First-principles data

HSE06 predicts that delafossite CuGaO2 ((0001) biaxial strain, ε∥ = +2%, ε⊥ = 0) has a calculated band gap of 2.25 eV. Experimentally, unstrained CuGaO2 (R-3m) has a band gap of 2.55 eV (powder, optical absorption). PBEsol gives MgCuO2 in R3m a lowest optical-branch frequency at the BZ center (negative for an imaginary mode) of 111.1 cm-1. r2SCAN gives Sc3AlO6 in R-3 a dimensionless Fröhlich parameter α (electrons) of 3.86, a binding energy of the large electron polaron of 365.6 meV, a Fröhlich coupling constant for holes of 3.63, an Eb of the large hole polaron of 342.2 meV and a clamped-ion dielectric constant ε∞ for polaron modeling of 4.01. r2SCAN+U gives Sr2NiPtO6 in C2/m a ρ_calc of 7.13 g/cc, a signed distance to the hull of all other phases (positive above) of 42 meV/atom and a DOS at the Fermi level of 0.51 per eV per atom. r2SCAN predicts that KNa2BeF5 in I4/mcm has an average volume per atom of 12.2 Å³/atom. r2SCAN predicts that rhombohedral ordered Zr0.5Ti0.5Nb3 in R-3m has a calculated band gap of 0.00 eV. r2SCAN gives Ag2Ta4O11 in R32 a ρ_calc of 8.89 g/cc and a cohesive energy (E_coh) of 6.61 eV/atom. r2SCAN gives cubic BrK in Pm-3m a ρ_calc of 3.14 g/cc and a cohesive energy (E_coh) of 3.03 eV/atom. Measurements on BrK (NaCl structure, Fm-3m) find a cohesive energy of 2.94 eV per atom. Measurements on BrK (cubic, Fm-3m) find a density of 2.74 g/cm³ (single crystal, 298 K). r2SCAN gives hexagonal AlCMoTi in P6_3mc a calculated band gap of 0.00 eV. r2SCAN+rVV10 predicts that hexagonal NZr in P6_3/mmc has a density of states within about 0.4 eV of the Fermi energy of 0.322 states/eV per atom. r2SCAN, for one domain at 0 K predicts that rhombohedral Be3F9KMg in R3 has an absolute c-axis piezoelectric strain coefficient d33 of 1.3 pC/N. HSE06 predicts that gamma-AlHO2 in Cmc2_1 has a calculated band gap of 7.27 eV. HSE06 gives tetragonal MoO4Pd in P4_2/m an average volume per atom of 24.9 Å³/atom. r2SCAN+U gives Cs2NiVI6 in Fm-3m a maximum local magnetic moment of 2.82 Bohr magnetons, a saturation magnetization of 0.15 T and an energy change from FM to the most stable non-FM ordering of 15 meV per magnetic atom. LDA predicts that BeHgZnTe3 in P3m1 has a calculated band gap of 0.41 eV. r2SCAN gives monoclinic FeNiP4 in P2_1 an average volume per atom of 13.2 Å³/atom. r2SCAN gives stannite Cu2CdSnS4 in I-42m a ρ_calc of 4.76 g/cc, a signed distance to the hull of all other phases (positive above) of 6 meV/atom and a cohesive energy (E_coh) of 3.52 eV/atom. In experiments on it, the density is 4.766 g/cm³ (tetragonal, X-ray density). WC predicts that EuGe2-type CaSi2 (remark: doubtful: it includes the strain energy of another functional's geometry) has a formation energy of -0.41 eV/atom. Experimentally, CaSi2 (R-3m) has a formation enthalpy of -151.04 kJ/mol. r2SCAN predicts that ZnThN2 in R-3m (temperature: 300) has a τ_4ph⁻¹/τ_tot⁻¹ for heat-carrying modes (r2SCAN-BTE, T = 300 K) of 8 % and a phonon MFP at 50% of cumulative κL at room temperature from the Boltzmann transport equation with r2SCAN of 153.7 nm. r2SCAN gives Ta10Ni3Ge3 in Fmm2 a magnetization M of 0.00 μ_B/atom. r2SCAN+rVV10 predicts that orthorhombic S3SiSn in Pna2_1 has a calculated band gap of 2.45 eV. r2SCAN predicts that tetragonal Ga7Ge4Mn9 in P4mm has a ρ_calc of 7.01 g/cc, a signed distance to the hull of all other phases (positive above) of 50 meV/atom, a cohesive energy (E_coh) of 3.37 eV/atom and a DOS at the Fermi level of 0.39 per eV per atom. the learned potential PET-OMATPES, at its own relaxed structure and not DFT's predicts that orthorhombic Ce3Co2Si7 in Cmmm has a volume after relaxation with a machine learning potential of 17.12 Å³/atom, a formation energy ΔEf with structures relaxed and evaluated by a machine-learned interatomic potential of -0.623 eV/atom and an energy relative to competing phases from a machine-learning potential at its own optimized geometries of 63 meV/atom. r2SCAN predicts that hexagonal B4NbW in P6/mmm has a ρ_calc of 9.88 g/cc, a cohesive energy (E_coh) of 6.93 eV/atom and a DOS at the Fermi level of 0.389 per eV per atom. r2SCAN predicts that TcAlGe in Fdd2 has an average volume per atom of 14.1 Å³/atom. r2SCAN gives triclinic CoCuF6Na2 in P1 a calculated band gap of 0.32 eV. r2SCAN gives LaZn2Tl2 in I4/mmm a ρ_calc of 9.51 g/cc, a signed distance to the hull of all other phases (positive above) of 61 meV/atom and a DOS at the Fermi level of 0.39 per eV per atom. r2SCAN gives CaTaN2 in R-3m a ρ_calc of 8.59 g/cc, a signed distance to the hull of all other phases (positive above) of 20 meV/atom and a DOS at the Fermi level of 0.31 per eV per atom. HSE06 predicts that tetragonal Cs2Na2SeTe in P4mm has a calculated band gap of 2.82 eV. r2SCAN gives ramsdellite O2Ti a ρ_calc of 3.90 g/cc, a signed distance to the hull of all other phases (positive above) of 57 meV/atom and a cohesive energy (E_coh) of 6.71 eV/atom. In experiments on O2Ti (Pnma), the density is 3.87 g/cm³ (O2Ti-R (ramsdellite)). In experiments on O2Ti (phase not stated), the cohesive energy is 6.47 eV per atom. rev-vdW-DF2 predicts that rhombohedral BiFTe in R-3m has an average volume per atom of 26.6 Å³/atom. r2SCAN gives tetragonal MgPdSr in P4/nmm an average volume per atom of 25.7 Å³/atom.